Simulation summary

PBEsol run on Ba2AgCu (R3m), -3% biaxial strain in the (11-20) plane finished: cell volume per atom = 35.1 Å^3/atom
r2SCAN run on Cd₄PbTe₅ (R-3m) finished: cell volume per atom = 29.3 Å^3/atom
HSE06 run on HfSi2 (P6222) finished: cell volume per atom = 16.0 Å^3/atom; vs experiment: HfSi2 (Cmcm): volume = 16.23 Å³/atom (diffraction)
r2SCAN run on CaLa2Zn9 (R-3m) finished: cell volume per atom = 19.2 Å^3/atom